Calculated properties

We ran r²SCAN+D4 on gallaborane [Cmcm] and found that its total magnetic moment per atom is 0.00 Bohr magnetons per atom. When AuCuGe$_{2}$ [P$\bar{3}$m1] (cell parameters taken from AuCuSn$_{2}$) is calculated with RPBE, the electronic density of states near the Fermi level (within about 0.2 eV) is 0.395 states/eV per atom and the Fermi velocity averaged over the Fermi surface is 9.597 10⁵ m/s. When AuCuIn [F-43m] is calculated with r2SCAN, the volume per atom is 20.0 Å3/atom. When CrVO$_{3}$ [R$\bar{3}$] is calculated with r²SCAN+rVV10, the volume per atom is 9.7 Å3/atom. When RbAlSe$_{2}$ [I$\bar{4}$2d] is calculated with r²SCAN+rVV10, the volume per atom is 29.4 Å3/atom. When W3Nb2 [R-3m] is calculated with PBEsol, the wavenumber of the lowest-lying optical phonon at the Brillouin zone centre (negative if imaginary) is 153.3 cm^-1, the phonon-limited in-plane resistivity ρ$_{ab}$ at room temperature is 4.806 μΩ-cm, the phonon-induced electrical resistivity in the c direction at room temperature is 5.126 μΩ-cm, the e-ph coupling constant is 0.221 and the average distance an electron travels between collisions at room temperature is 19.68 nm. We ran r2SCAN on Li2BaRh2 [I4/mmm] and found that its volumetric mass density is 5.84 g/cc, its cohesive energy (E$_{coh}$) is 3.15 eV/atom and its electronic DOS g(E$_{F}$) is 0.84 per eV per atom. When smithsonite (ZnCO3) [R-3c] is calculated with PBEsol, the computed E$_{g}$^dir is 4.607 eV. We ran PBEsol on HSE06 bands+SOC on zinc-blende indium(III) phosphide [F$\bar{4}$3m] (ε_[110] = +2.4%, uniaxial) and found that its 300 K electron mobility averaged over x, y and z is 3826 cm²/(V s), its μ$_{e}$ along the stress axis at room temperature is 3888 cm²/(V s), its average μ$_{e}$ perpendicular to the stress direction at room temperature is 3796 cm²/(V s), its μ$_{p}$ at room temperature (isotropic average) is 229.6 cm²/(V s), its 300 K mobility of holes in the loading direction is 159.6 cm²/(V s) and its average hole mobility perpendicular to the stress at room temperature is 264.6 cm²/(V s). In the lab, unstrained InP (F-43m) shows an electron mobility of 5400 cm²/(V s) (300 K, handbook's upper value for pure samples) and a hole mobility of 200 cm²/(V s) (300 K, handbook's upper value for pure samples). When Ba$_{2}$Zn$_{2}$GaGe [Pmmn] is calculated with r2SCAN, the volumetric mass density is 5.36 g/cc, the cohesive energy (E$_{coh}$) is 2.77 eV/atom and the electronic DOS g(E$_{F}$) is 0.548 per eV per atom. When vanadium diantimonide [I4/mcm] is calculated with r2SCAN, the volumetric mass density is 7.62 g/cc, the signed distance to the hull of all other phases (positive above) is 105 meV/atom, the cohesive energy (E$_{coh}$) is 3.34 eV/atom and the electronic DOS g(E$_{F}$) is 0.46 per eV per atom. When Sb2SeS2 [P21] is calculated with r2SCAN, the volumetric mass density is 4.17 g/cc, the signed distance to the hull of all other phases (positive above) is 27 meV/atom and the cohesive energy (E$_{coh}$) is 2.98 eV/atom.